Computed values

At the HSE06 with spin–orbit coupling level, conduction electrons in tetragonal strontium gold fluoride (SrAu₂F₈) (I422) shows a 900 K Seebeck coefficient when doped to 1e+18 carriers per cubic centimeter of -812 μV/K, a 900 K Seebeck coefficient when doped to 1e+19 carriers per cubic centimeter of -614 μV/K, a 900 K Seebeck coefficient when doped to 1e+20 carriers per cubic centimeter of -415 μV/K and a 900 K Seebeck coefficient when doped to 1e+21 carriers per cubic centimeter of -217 μV/K. At the HSE06 level, the point defect N_O in monoclinic copper niobium oxide (CuNbO₃) (P2₁/c) (on the 4e position, fractional coordinates 0.05, 0.06, 0.81) shows a transition level ε(0/−1) measured from the VBM of 0.91 eV and a transition level ε(0/−1) measured down from the CBM of 0.90 eV. At the r2SCAN level, orthorhombic Ni₅PdAl₆ intermetallic (Cmmm) shows a nickel 3d density of states at the Fermi energy per eV per nickel atom of 0.46, a palladium 4d density of states at the Fermi energy per eV per palladium atom of 0.18 and an aluminum 3p density of states at the Fermi energy per eV per aluminum atom of 0.24. At the r2SCAN level, the (001) surface plane of orthorhombic thulium nickel germanide (TmNiGe) (Pnma) (Tm termination above NiGe) shows an isotropic surface stress f (tensile positive) of 1.5 N/m. At the r2SCAN+rVV10 shifted to the HSE06 gap level, KCdScBr6 (P-31c) shows a long-wavelength index of refraction of 1.84, an electronic contribution to the dielectric constant of 3.40, an index of refraction n for 589 nm light of 1.90, a Δn(λ → ∞) of 0.029, a Δn at 589 nm of 0.036 and an Abbe no. of 23. At the r2SCAN+U level, monoclinic SrFe₃(P₂O₇)₂ (P2₁/c) (evaluated at temperature T = 300 K) shows a single-grain lattice thermal conductivity κ_l (a axis, 100 nm grain) of 2.4 W/(m K), a grain-interior phonon thermal conductivity parallel to b at 100 nm grain size of 2.1 W/(m K) and a lattice contribution to the thermal conductivity along c within one grain of size 100 nm of 2.4 W/(m K). According to r2SCAN, hexagonal ZrNiPdAl intermetallic (P6₃mc) has a dip position in the reflection spectrum of 660 nm and a reflectance at the dip of 39 %. Measurements on unstrained Bi0.5Na0.5TiO3 (rhombohedral perovskite, R3c) find a band gap of 3.07 eV (powder, UV-vis absorption). According to SCAN+rVV10, NaBiTi2O6 (Imm2) (on the lattice of NaBiHf2O6) has a theoretical lowest direct bandgap of 2.954 eV. At the r2SCAN level, Pb on Ge(110) shows an interfacial energy γ of 0.65 J/m^2. At the r2SCAN+rVV10 shifted to the HSE06 gap level, orthorhombic In₃Te₃I (Pnma) shows a theoretical energy difference ΔE (absorption onset minus band gap) of 0.15 eV, an absorption threshold for vertical transitions at α = 10 μm⁻¹ of 2.67 eV, a direct optical absorption coefficient α at λ = 589 nm of 0.70 per μm and a theoretical maximum power conversion efficiency of a 0.5 μm thick solar cell from direct absorption of 19.0 %. At the r2SCAN+D3(BJ)-ATM level, the point defect B_C in rhombohedral scandium carbide (Sc₅C) (R3̄m) (site fraction 1/4) shows a ΔE_sub of 1.79 eV. According to r2SCAN, tetragonal PrCoIn₅ intermetallic (P4/mmm) has a modulus of rigidity (G) of 40.8 GPa, an E of 102 GPa, a Poisson's ratio ν of 0.25, a calculated density of 8.01 g/cm³, a modulus of hydrostatic compression of 68.0 GPa and an A^U of 0.09. At the r2SCAN+rVV10 level, Ni2RhTe6 (P-31m) shows a modulus of rigidity (G) of 25.3 GPa, an E of 65.6 GPa, a Poisson's ratio ν of 0.29, a calculated density of 7.84 g/cm³, a modulus of hydrostatic compression of 45.8 GPa and an A^U of 1.7. According to PBEsol, tetragonal magnesium cadmium zinc selenide (MgCd₂ZnSe₄) (P4̄2m) has a mean atomic volume of 26.1 A^3/atom. At the WC level, the (001) surface plane of monoclinic IrSbP (P2₁/c) (5.8 Å thick) shows a work function φ of 4.71 eV. At the r2SCAN level, monoclinic samarium phosphate shows a Fröhlich coupling constant α for electrons of 4.00, a conduction-band polaron binding energy of 244 meV, an e⁻ polaron eff. mass of 3.9 m₀ and an average longitudinal optical (LO) phonon energy of 58 meV. At the r2SCAN+U level, orthorhombic chromium zirconium tantalum oxide (Cr₂ZrTaO₈) (Cmmm) shows a worst-axis resistivity scaling figure of merit ρ_0 × λ of 47.4 ×10⁻¹⁶ Ω m² and a transport spin polarization P_t of 100 %. According to MACE-MPA-0 (machine-learned potential), tetragonal AgCu₂Ga intermetallic (P4/mmm) has a lowest zone-center optical phonon frequency (negative if imaginary) of 65.32 1/cm. In the lab, FeWO4 (P2/c) shows a Néel temperature of 75.9 K. At the r2SCAN+U level, orthorhombic iron tungstate (FeWO₄) (Pbcn) shows a Néel point of 14 K, a mean-field estimate of the ordering temperature of 26 K, a Weiss constant θ of -33 K, a magnon energy bandwidth of 3.8 meV, a maximum magnon velocity of 1.7 km s⁻¹ and a min. magnon speed of 0.34 km s⁻¹. At the r2SCAN+rVV10 level, monoclinic Mg₃Te₂Se (Cc) shows a modulus of rigidity (G) of 14.4 GPa, an E of 38.8 GPa, a Poisson's ratio ν of 0.35, a calculated density of 3.67 g/cm³, a modulus of hydrostatic compression of 42.3 GPa and an A^U of 1.1. According to r2SCAN, Li3Fe4As4 (P4mm) has a modulus of rigidity (G) of 27 GPa and an E of 69 GPa. At the HSE06 level, monoclinic Be₂Ge₂AsP₃ (C2) shows a HSE06 BTE lattice thermal conductivity κ_L in the best-conducting direction at room temperature of 59.07 W/(m K) and a Δκ_L/κ_L from natural to isotopically pure composition (HSE06, 300 K) of 12.7 %. At the r2SCAN level, Y3Sc5S8 (R-3m) shows an electric field gradient V_zz at Y of -0.29 ×10²¹ V/m² and an EFG asymmetry parameter η at the Y site of 0.78. According to PBEsol, rhombohedral NaO₃At (R3c) has a formation energy per atom of -1.01 eV/atom. According to r2SCAN+rVV10, monoclinic HAsTeO₅ (P2₁/c) has a c_v at 298 K of 0.469 J/g·K. According to r2SCAN with hybrid band edges, a-Ta₀.₆Si₀.₄O₂.₃/4H-SiC (remark: a learned potential made the glass) has a hole injection barrier of 2.394 eV. At the HSE06 level, trigonal potassium silver molybdenum chloride (KAgMoCl₆) (P3̄1c) shows a largest unsigned sphere-projected magnetic moment among molybdenum sites of 1.41 μ_B. At the HSE06 level, orthorhombic lanthanum titanium oxide (La₅Ti₅O₁₇) (Pnnm) shows a largest unsigned sphere-projected magnetic moment among titanium sites of 0.23 μ_B. At the HSE06 level, FeSn2O2Cl2 (C2/m) shows a theoretical direct gap E_g^dir of 2.99 eV and a theoretical electronic band gap E_g with SOC included of 2.79 eV. At the r2SCAN+U level, orthorhombic lithium manganese aluminum oxide (LiMnAlO₄) (Imma) shows an average Bader volume of Li of 3.0 Å^3, an average Bader volume of Mn of 6.7 Å^3, an average Bader volume of Al of 3.2 Å^3 and an average Bader volume of O of 13.0 Å^3. According to r2SCAN+rVV10, monoclinic cesium plutonium tin selenide (CsPuSnSe₃) (P2₁/m) has a magnetisation μ_0M of 0.27 T. At the r2SCAN+rVV10 level, Ca3Bi2 (P-3m1) shows a one-dimensional r.m.s. amplitude of vibration of calcium atoms at 298 K of 0.142 Å and a one-dimensional r.m.s. amplitude of vibration of bismuth atoms at 298 K of 0.129 Å.